In the lab, Y3Al5O12 (Ia-3d) shows a shear modulus of 113 GPa, a Young's modulus of 283.6 GPa (ceramic), a Poisson's ratio of 0.25 (single crystal), a C11 of 333.2 GPa (ultrasonic velocities) and a C12 of 113 GPa (cubic). YAG (Y3Al5O12) [Ia-3d] was studied in r2SCAN0, where its isotropic shear modulus equals 120 GPa, its isotropic Young's modulus equals 299 GPa, its isotropic Poisson's ratio equals 0.247, its elastic constant C11 equals 355 GPa, its elastic constant C12 equals 118 GPa and its elastic constant C13 equals 118 GPa.
Within r2SCAN, Y2Te4O11 [#15] is found to have a shear modulus of 41.2 GPa, a Young's modulus of 101 GPa, a Poisson ratio of 0.23, a density of 5.80 g/cm³, a hydrostatic bulk modulus of 55.6 GPa and a universal anisotropy index of 1.2.
the Fm-3m NaCl(100)/Pa-3 SrN2O6(100) heterojunction was studied in r2SCAN+rVV10 with HSE06 band edges, where its valence offset (film less substrate) equals 2.24 eV and its conduction offset (film less substrate) equals 3.14 eV.
Ca2Pt4Al3Ge [P-4m2] was studied in r2SCAN, where its mean Bader charge (Ca) equals 1.46 e, its mean Bader charge (Pt) equals -2.22 e, its mean Bader charge (Al) equals 1.92 e and its mean Bader charge (Ge) equals 0.23 e.